Hg2SeTe [P3221]
functional: r2SCAN+rVV10
volume per atom: 28.6 Å³/atom

Be3P2 [I41/acd]
functional: DFT-r2SCAN
magnetic moment per atom: 0.00 μ_B/atom

NiMnSe2 [Pmma], transition: Néel
functional: PBE+U linear response
θ_CW (linear response): -530 K
energy width of the spin-wave dispersion from a linear-response (LR) calculation: 197 meV
spin-wave velocity v_sw from linear-response theory: 34.8 km s⁻¹

A-site-ordered perovskite AgCu3O12V4
functional: DFT-r2SCAN
ρ_calc: 6.05 g/cm³
energy above the lowest-energy combination of other phases: 62 meV per atom
atomization energy per atom: 5.22 eV per atom
DOS at E_F: 0.25 per eV per atom

UTiO5 [Pbcm], (101) surface
functional: HSE06, with the vacuum from r2SCAN+rVV10
surface ionization energy I from DFT-HSE06: 7.48 eV
electron affinity χ of the lowest-energy surface calculated with HSE06: 4.74 eV

Ga2Ni7Ta3 [P-3m1], NM calculation
functional: DFT-r2SCAN
ρ_calc: 11.91 g/cm³
atomization energy per atom: 5.49 eV per atom
DOS at E_F: 0.543 per eV per atom

H2LiNa [R-3m]
functional: DFT-r2SCAN
ρ_calc: 1.21 g/cm³

InLiSe2 [P-42c]
functional: DFT-HSE06
theoretical E_gap: 2.30 eV
measured: InLiSe2 (Pna21): band gap 2.86 eV

Hg2Li3Na [P6/mmm]
functional: DFT-r2SCAN
ρ_calc: 5.71 g/cm³
energy above the lowest-energy combination of other phases: 51 meV per atom
atomization energy per atom: 1.37 eV per atom
DOS at E_F: 0.35 per eV per atom

AsI2In3Te2 [P3m1]
functional: r2SCAN+rVV10
volume per atom: 36.5 Å³/atom

α-Ta2C [P-3m1], -3.6% biaxial strain in the (0001) plane, other dimensions held
functional: DFT-PBEsol
lowest optical phonon frequency at Γ (imaginary shown as negative): 139.4 1/cm
basal-plane ρ_e-ph at 300 K: 12.55 micro-ohm cm
c-axis electron-phonon resistivity at 300 K: 12.00 micro-ohm cm
λ: 0.169
conduction-electron mean free path at 300 K: 20.52 nm
measured: unstrained Ta2C (P-3m1): resistivity 49 μΩ cm (293 K)

LaZn2 [P6/mmm]
functional: DFT (LDA)
density of states N(E) averaged over approximately E_F ± 0.4 eV: 0.989 states/eV per atom

BiCdHSr [R-3m]
functional: DFT-PBEsol
ρ_calc: 6.72 g/cm³
DOS at E_F: 0.00 per eV per atom

Mo2O5 [Cmmm]
functional: DFT-PBEsol
ρ_calc: 4.99 g/cm³
DOS at E_F: 0.31 per eV per atom

β-cristobalite-type GeO2 [I-42d]
functional: DFT-PBEsol
remark: doubtful
orientationally averaged effective hole mass (harmonic average): 2.820 mₑ

InO6TaYb2 [R3]
functional: r2SCAN+U
ρ_calc: 9.47 g/cm³
energy above the lowest-energy combination of other phases: 128 meV per atom

cubic GaP, at 1 GPa
functional: MACE-MPA-0 (machine-learned potential)
volume per atom: 20.6 Å³/atom
measured: GaP (F-43m) at ambient pressure: volume 20.24 Å³/atom (diffraction)

wurtzite InN [P63mc], biaxial ε_∥ = -0.8%, (0001) plane
functional: PET-OMat-S (machine-learned potential)
ΔE vs. the undeformed cell: 1.488 meV per atom
average in-plane normal stress (+ tensile, − compressive): -1.899 GPa

Ca3HgO4 [P-3m1], temperature: 300
functional: Boltzmann equation in PET-MAD, on a structure that the potential relaxed and DFT didn't
fractional contribution of the wave-like channel to κ_ph at T = 300 K from the BTE using a machine-learning potential (MLP): 4 %
4ph share of the total scattering rate of heat-carrying phonons at 300 K (phonon BTE with an ML potential): 5 %
phonon MFP at 50% of cumulative κ_L at 300 K from the Boltzmann transport equation with an MLIP: 20.7 nm

CsMgRbSe2 [P-4m2]
functional: PET-OMat-S+D3(BJ) (machine-learned potential)
ΔH_f: -0.83 eV per atom

ScFe6Sn6 [P6/mmm]
functional: DFT-r2SCAN
volume per atom: 17.1 Å³/atom

Hg2Pd3 [I4/mmm]
functional: DFT-r2SCAN
r2SCAN electron-phonon resistivity at 300 K in the lowest-resistivity direction: 3.01 micro-ohm cm
ρ_max/ρ_min over crystal directions in r2SCAN: 1.23
ρ_ph(77 K) from Ziman's resistivity formula: 0.68 micro-ohm cm
r2SCAN phonon-limited TCR at 300 K: 0.347 % per K
τ_Drude (300 K, r2SCAN): 36.0 fs
r2SCAN plasma frequency: 6.29 eV

CdZnTe2 [P3m1]
functional: PET-OMAD-S (machine-learned potential)
remark: without LO-TO splitting
highest phonon wavenumber at q = 0 (without LO–TO splitting): 176 1/cm

Au2Cl4F2Hf [Fmmm]
functional: r2SCAN+rVV10
magnetic moment per atom: 0.00 μ_B/atom

Al2CaGe2 [P-3m1]
functional: DFT-PBE
density of states N(E) averaged over approximately E_F ± 0.2 eV: 0.115 states/eV per atom

Li4HgP2 [R-3m]
functional: DFT-r2SCAN
ρ_calc: 3.62 g/cm³
energy above the lowest-energy combination of other phases: 6 meV per atom
atomization energy per atom: 2.56 eV per atom

Ge5N8Si [Pm], C dopant on a N site (site 4 of 8), 1 of 16 replaced
functional: PBEsol+D3
net spin magnetisation per cell: 1 μ_B
maximum atom-resolved spin moment: 0.733 μ_B

F6FeLu [R-3]
functional: r2SCAN+U
ρ_calc: 4.71 g/cm³
energy above the lowest-energy combination of other phases: 43 meV per atom

NiAs-type RhTe
functional: RPBE
volume per atom: 20.8 Å³/atom
measured: volume 19.51 Å³/atom (diffraction)

B2CaRu3 [P6/mmm]
functional: DFT-r2SCAN
ΔH_f: -0.29 eV per atom

AgBrClNa [R3m]
functional: DFT-r2SCAN
theoretical E_gap: 2.86 eV

F12K2Mn3Rb3 [P2]
functional: r2SCAN+U
magnetic moment per atom: 0.20 μ_B/atom